Simulation summary

Task: estimate the r²SCAN result for SrZnOS (Cmc21).
Answer: elastic tensor component C44 27.1 GPa, elastic tensor component C55 22.4 GPa and elastic tensor component C66 43.1 GPa

Q: What does r²SCAN+rVV10 give for CsLiNpS3 (Cmcm)?
A: The highest spin moment in any atom-centred sphere is 2.92 μB.

Task: estimate the r²SCAN+rVV10 with HSE06 band edges result for Cr on Ti's site in 1T-TiS2 (P-3m1) (in the growth that favours it most) (remark: further charges may be stable).
Answer: energy of formation for net charge -1 with the electron chemical potential at the VBM 0.41 eV

Q: What does r²SCAN+U+rVV10 give for W2O3I4 (P2/m, no. 10)?
A: The fractional change in magnetic moment per fractional change in volume is 0.28 and the modulus of hydrostatic compression is 31.7 GPa.

Q: What does phonons alone in r²SCAN, at 300 K give for TiSiSe (P4/nmm) (spin-orbit: if heavy)?
A: The ρph(300 K) from r2SCAN with any SOC correction is 20.43 μΩ cm and the r2SCAN electron mean free path at 300 K, including any spin-orbit correction is 17.7 nm.

Q: What does r²SCAN+rVV10 with HSE06 band edges give for I-42d ZnGeP2(100) on F-43m GaP(100), fit 2?
A: The valence band offset (ZnGeP2 relative to GaP) is 0.103 eV and the conduction band offset (ZnGeP2 relative to GaP) is -0.242 eV.

Task: estimate the r²SCAN result for double perovskite Ca2MgWO6 (T = 300 K).
Answer: κL 5.1 W m-1 K-1, lattice contribution to thermal conductivity in the isotopically pure limit 5.1 W m-1 K-1, κL at 100 nm grain size 3.6 W m-1 K-1, thermal diffusivity due to phonons 1.9 mm²/s, CV per unit volume 2.75 MJ/(m³ K) and heat-capacity-weighted mean anharmonic linewidth relative to frequency (%) 2.1

Q: What does HSE06 + spin-orbit coupling give for conduction electrons in K3SbS4 (Cmc21, no. 36)?
A: The Seebeck coefficient S at T = 300 K and doping concentration 1e+18 cm⁻³ is -480 μV/K, the Seebeck coefficient S at T = 300 K and doping concentration 1e+19 cm⁻³ is -291 μV/K, the Seebeck coefficient S at T = 300 K and doping concentration 1e+20 cm⁻³ is -137 μV/K and the Seebeck coefficient S at T = 300 K and doping concentration 1e+21 cm⁻³ is -39 μV/K.

Q: What does r²SCAN+rVV10 give for Zn4MnTe5 (Cm, no. 8)?
A: The elastic shear modulus is 21.5 GPa, the Young's modulus of elasticity is 56.4 GPa, the Poisson's ratio (μ) is 0.31, the crystallographic density Dx is 5.53 g/cc, the modulus of hydrostatic compression is 50.0 GPa and the universal anisotropy index A^U is 0.66.

Task: estimate the r²SCAN result for VFe6Rh (P4/mmm, no. 123).
Answer: magnetic moment per atom 1.86 μ_B/atom

Task: estimate the r²SCAN result for Cs3InF6 (I4/mmm).
Answer: onset energy of strong light absorption (abs. coeff. 10/μm) 7.074 eV, reflectance at 589 nm 4.055 %, n at 589 nm 1.504, extinction coefficient k at 589 nm 0.000 and extinction coefficient k at 193 nm 0.057

Task: estimate the r²SCAN + spin-orbit coupling result for conduction electrons in As4Se3 (R-3m, no. 166) (remark: The undoped crystal's own electrons and holes change the coefficient by 10 μV/K or more up to 10¹⁹ per cm³ at 300 K, up to 10²⁰ at 600 K and up to 10²⁰ at 900 K, and the second set's often at heavier doping and lower temperature too. Those values hang on the gap, and on giving electrons and holes the same relaxation time. r2SCAN usually makes a gap too narrow. HSE06 gives these bands a gap of 0.14 eV).
Answer: Seebeck coefficient S at T = 900 K and doping concentration 1e+18 cm⁻³ -49 μV/K, Seebeck coefficient S at T = 900 K and doping concentration 1e+19 cm⁻³ -60 μV/K, Seebeck coefficient S at T = 900 K and doping concentration 1e+20 cm⁻³ -142 μV/K and Seebeck coefficient S at T = 900 K and doping concentration 1e+21 cm⁻³ -107 μV/K

Task: estimate the r²SCAN+rVV10 with HSE06 band edges result for a vacancy on the Cd sublattice in Cd4BeSe5 (I-4, no. 82) (remark: further charges may be stable).
Answer: ZPL position for electron capture by a center of charge -1 0.98 eV, lattice reorganization energy λ (e⁻ capture, initial q = -1) 0.52 eV, average phonon energy for electron capture in charge state -1 26 meV, lower-bound estimate of the Huang–Rhys parameter S for electron trapping in charge state -1 20.3, classical nonradiative multiphonon (NMP) barrier for electron capture in charge state -1 0.10 eV and emission peak energy for radiative electron capture in charge state -1 0.46 eV

Q: What does RPA@r²SCAN give for CaAl2C2 (P-3m1, no. 164)?
A: The enthalpy of formation is -0.39 eV/atom.

Task: estimate the r²SCAN result for MgMoFe4 (F-43m, no. 216).
Answer: Mo 4d contribution to N(EF) in states per eV per Mo atom 0.92 and Fe 3d contribution to N(EF) in states per eV per Fe atom 0.45

Task: estimate the r²SCAN result for Ag3In (I4/mmm, no. 139).
Answer: elastic shear modulus 20.1 GPa, Young's modulus of elasticity 56.2 GPa, Poisson's ratio (μ) 0.40, crystallographic density Dx 9.92 g/cc, modulus of hydrostatic compression 92.1 GPa and universal anisotropy index A^U 5.5
Measurements on Ag3In (alloy, P63/mmc) find a Young's modulus of 82.3 GPa (303 K, nanoindentation).

Task: estimate the r²SCAN result for La2AuZn4Ga3 (P-4m2).
Answer: bulk modulus B0 84 GPa

Task: estimate the r²SCAN result for CrN (Pmmn, no. 59).
Answer: avg. Bader charge (Cr) 1.45 e and avg. Bader charge (N) -1.45 e

Task: estimate the r²SCAN result for Cu3SbSe3 (Pnma, no. 62).
Answer: energy above the convex hull 31 meV per atom, cohesive energy of the solid 3.30 eV/atom, crystallographic density Dx 6.28 g/cc and formation energy with SOC -0.177 eV/atom
Experimentally, Cu3SbSe3 (Pnma) has a formation enthalpy of -164 kJ/mol (at 298 K, by electromotive force measurements).

Task: estimate the HSE12 result for CsRb3Gd4O8 (R-3m).
Answer: calculated energy gap 4.70 eV

Q: What does r²SCAN give for LiMgIrH6 (P-43m)?
A: The avg. Bader charge (Li) is 0.91 e, the avg. Bader charge (Mg) is 1.71 e, the avg. Bader charge (Ir) is -0.38 e and the avg. Bader charge (H) is -0.37 e.

Q: What does vdW-DF give for Hf2SnS4Se2 (P-3m1, no. 164)?
A: The wavenumber of the lowest-lying optical phonon at the Brillouin zone centre (negative if imaginary) is 14.33 cm⁻¹.

Task: estimate the r²SCAN result for Zr2Pt2GaAs (I-42d).
Answer: volume per atom 19.7 Å³ per atom

Q: What does WC give for Ti3WN2 (Imm2) (remark: doubtful: it includes the strain energy of another functional's geometry)?
A: The enthalpy of formation is -1.16 eV/atom.